Simulation summary

r2SCAN gives tetragonal RbMgH$_{2}$F (P4/mmm) a valence-band separation E$_{v1}$ − E$_{v2}$ of 2.06 eV.
HSE06 gives a Cl-for-C substitution neighboring a N interstitial defect in 4H-SiC a metastable trap level E$_{t}$ − E$_{v}$ (+/0) of 1.19 eV and a metastable trap depth E$_{c}$ − E$_{t}$ (+/0) of 1.96 eV.
r2SCAN predicts that orthorhombic Cs$_{2}$TiOF$_{4}$ (Cmcm) has a n(F 2p) per atom summed over filled states of 5.7 and an occupied F 2p band center relative to the valence band maximum of -2.22 eV.
r2SCAN predicts that orthorhombic Na$_{2}$Ge$_{2}$S$_{5}$ (Cmcm) has a formation energy per atom of -0.8 eV atom⁻¹.
r2SCAN predicts that trigonal Ba$_{3}$Ga$_{3}$NbSi$_{2}$O$_{14}$ (P321) has a depth of the in-gap state of the self-trapped hole of 2.33 eV, an E$_{ST}$ (hole) of 1.00 eV and an O-centered hole polaron level depth of 2.33 eV.
HSE06 predicts that monoclinic SrLaCrSnO$_{6}$ (Pc) has a calculated minimum vertical gap between the valence and conduction bands of 3.79 eV and a calculated electronic band gap E$_{g}$ with SOC included of 3.78 eV.
r2SCAN predicts that orthorhombic NiRuRh (Imm2) has a Ni 3d partial density of states at the Fermi level per eV per Ni atom of 0.94, a Ru 4d partial density of states at the Fermi level per eV per Ru atom of 1.18 and a Rh 4d partial density of states at the Fermi level per eV per Rh atom of 0.69.
r²SCAN with HSE06 band edges gives a H interstitial defect in tetragonal LiCuO (I4/mmm) (at the allowed chemical potentials that minimize its formation energy) a defect formation energy of the +1 charge state for E$_{F}$ at the valence band edge of 1.19 eV, a defect formation energy of the 0 charge state for E$_{F}$ at the valence band edge of 1.81 eV and a defect formation energy of the -1 charge state for E$_{F}$ at the valence band edge of 3.42 eV.
HSEsol predicts that orthorhombic Ca$_{2}$PtAuP$_{2}$ (Amm2) has a calculated energy gap of 0.0 eV.
r²SCAN+rVV10 with HSE06 band edges predicts that tetragonal Ba$_{4}$As$_{2}$O(001) on a cubic Y$_{3}$Al$_{5}$O$_{12}$(100) substrate has a hole barrier from Ba$_{4}$As$_{2}$O into Y$_{3}$Al$_{5}$O$_{12}$ of 3.59 eV and an electron barrier from Y$_{3}$Al$_{5}$O$_{12}$ into Ba$_{4}$As$_{2}$O of -1.52 eV.
r2SCAN gives orthorhombic CaCu$_{2}$Ga$_{5}$ (Immm) a V/N of 17 Å³/atom.
r²SCAN+rVV10 gives the CuZn(110)/corundum-structured Al$_{2}$O$_{3}$(0001) interface a metal–substrate distance of 2.08 Å.
r2SCAN predicts that AgCu2VSe4 (P-42m) has a highest polar longitudinal optical phonon frequency of 344 cm^-1.
HSE06 with spin–orbit coupling predicts that p-type carriers in trigonal YInTeO$_{6}$ (P$\bar{3}$1c) (remark: The holes are so heavy that they may hop rather than move in bands, which the calculation assumes) has a thermoelectric power (TEP) at 900 K with doping of 1e+18 per cubic centimetre of 921 μV K⁻¹, a thermoelectric power (TEP) at 900 K with doping of 1e+19 per cubic centimetre of 722 μV K⁻¹, a thermoelectric power (TEP) at 900 K with doping of 1e+20 per cubic centimetre of 524 μV K⁻¹ and a thermoelectric power (TEP) at 900 K with doping of 1e+21 per cubic centimetre of 326 μV K⁻¹.
Measurements on BaZrSi3O9 (P-6c2) find a density of 3.82 g/cm³ (bazirite, natural mineral). r2SCAN predicts that bazirite (BaZrSi$_{3}$O$_{9}$) has an E_above_hull of 0.0 meV per atom, a cohesive energy of the solid of 6.67 eV atom⁻¹ and a ρ of 3.78 g/cc.
In experiments on CuTe (Pmmn), the formation enthalpy is -23.5 kJ/mol (at 298 K, from the electromotive force of cells). r²SCAN+rVV10 predicts that CuTe (P4/nmm) (no spin) has a formation energy per atom of -0.1 eV atom⁻¹.